DFT results

Nb$_{2}$RuSi (Cmmm, no. 65) / DFT-r2SCAN / mass per unit volume 8.40 g/cc / cohesive energy 6.20 eV/atom / total density of states (TDOS) at E$_{F}$ 1.02 per eV per atom
zinc-blende BeO / DFT-HSE06 / enthalpy of formation -2.86 eV/atom; vs observed: BeO (bromellite, P63mc): formation enthalpy -609.4 kJ/mol (298.15 K)
half-Heusler ScNiSb (F-43m) / GW (G0W0 from PBEsol) / computed band gap 0.62 eV; vs observed: band gap 0.38 eV (Arrhenius fit of resistivity)
TaW$_{3}$ (Cmmm, no. 65) / DFT-r2SCAN / bulk elastic modulus 288 GPa
Ca2AuIn (P4/mmm) / DFT-r2SCAN / cell volume per atom 25.9 Å³/atom
GaBP2 (P-4m2) / DFT (LDA) / enthalpy of formation -0.19 eV/atom
RbGeS2 (C2/m) / the Bethe-Salpeter equation (on r2SCAN's bands) / BSE-calculated electron–hole binding energy of the lowest-lying spin-singlet exciton 0.835 eV / energy separation from S$_{1}$ to the first bright excitonic state 0.000 meV / E(first non-dark singlet) − E(S$_{1}$) 0.000 meV / total oscillator strength f$_{tot}$ of the first bright exciton 0.68 per nm³ / polarization-maximized oscillator strength of the lowest bright excitonic transition 2.0 per nm³ / singlet–triplet exchange splitting of the lowest exciton 207.7 meV
CaAlSiN$_{3}$ (Cc, no. 9) / DFT-r2SCAN / static k value 10.6
alpha-CuAlCl$_{4}$ / r2SCAN+rVV10 / largest principal effective mass of holes 13.46 m0 / energy separation between the highest and second-highest valence bands at the VBM k-point 0.07 eV / closest approach in energy of the next band to the lowest conduction band in the vicinity of the CBM 1.19 eV / closest approach in energy of the top valence band to the next lower band around the VBM 0.00 eV
Ba$_{2}$ZnS$_{3}$ (Cmc2$_{1}$, no. 36) / DFT-HSE06 / computed band gap 2.86 eV; vs observed: Ba2ZnS3 (Pnma): band gap 3.18 eV (powder, optical absorption spectrum)
ThOs2SiC (Cmcm) / DFT-r2SCAN / enthalpy of formation -0.58 eV/atom
SrPtSi$_{3}$ (Cmmm, no. 65) / DFT-r2SCAN / mass per unit volume 6.18 g/cc / decomposition energy (negative if stable) 111 meV atom⁻¹ / cohesive energy 4.88 eV/atom / total density of states (TDOS) at E$_{F}$ 0.35 per eV per atom
rutile ZnF$_{2}$ (P4$_{2}$/mnm, no. 136), under an applied pressure of 8 GPa / GLLB-SC / computed lowest direct bandgap 6.669 eV; vs observed: ZnF2 (P42/mnm) at ambient pressure: band gap 7.0 eV
BN (Fmm2, no. 42), under uniaxial strain of -1% in the [001] direction / GW (G0W0 from PBEsol) / computed lowest direct bandgap 6.263 eV; vs observed: BN (hexagonal (layered), P63/mmc): smallest direct gap 6.42 eV (film, 300 K, photocurrent excitation spectroscopy)
delafossite CuAlO2 (R-3m), +0.5% biaxial strain in the (0001) plane / DFT-PBEsol / wavenumber of the lowest-lying optical phonon at the Brillouin zone centre (negative if imaginary) 154.2 1/cm / κ$_{l}$,avg (300 K) 56.84 W/m-K / κ$_{lat}$ ⊥ c at room temperature 50.63 W/m-K / directionally averaged lattice thermal conductivity at room temperature without isotope scattering 57.66 W/m-K; vs observed: unstrained CuAlO2 (delafossite, R-3m): thermal conductivity 3.5 W/(m K) (298 K, bulk material)
NeCoF$_{3}$ (I4/mcm, no. 140) / r2SCAN+U / enthalpy of formation -1.68 eV/atom
Cs$_{2}$ZrTe$_{3}$ (C2/m, no. 12) / DFT-PBE / computed band gap 1.00 eV
Tl$_{2}$CdSnSe$_{4}$ (I$\bar{4}$2m, no. 121) / DFT-HSE06 / computed lowest direct bandgap 1.11 eV; vs observed: band gap 1.39 eV (optical)
MgPb$_{3}$S$_{4}$ (Pm$\bar{3}$m, no. 221) / DFT-PBEsol / density of electronic states g(E) within roughly 0.4 eV on either side of the Fermi level 0.033 states/eV per atom / Hill-averaged shear modulus G$_{H}$ 34.48 GPa / Hill Young's modulus E$_{H}$ 87.28 GPa / ω$_{max}$(Γ) of the simulation cell 155.6 1/cm / ν$_{VRH}$ 0.266 / polycrystalline longitudinal sound velocity 4.026 km/s
ZrCd$_{2}$Al (Fm$\bar{3}$m, no. 225) / AM05 / enthalpy of formation 0.11 eV/atom
γ-InSe (R3m), sheet, 1 layer / HSE06@PBE / surface electron affinity χ 4.11 eV; vs observed: InSe (layered, R3m): surface electron affinity 4.45 eV (few layers)
Sn$_{2}$CGe (P$\bar{4}$m2, no. 115), under an applied pressure of 3 GPa / DFT-r2SCAN / wavenumber of the lowest-lying optical phonon at the Brillouin zone centre (negative if imaginary) 74.87 1/cm
KSnSb (P6$_{3}$mc, no. 186) / a calculation of effective masses (r2SCAN on HSE06's structure, without spin-orbit coupling) / effective hole mass m$_{h}$* along the direction of smallest mass 0.146 m0 / largest principal effective mass of holes 1.226 m0 / energy separation between the highest and second-highest valence bands at the VBM k-point 0.77 eV / max(m$_{e}$*, m$_{h}$*) over all directions 1.23 m0
YRhP (P-6m2) / DFT-PBEsol / magnetization M 0.00 Bohr magnetons per atom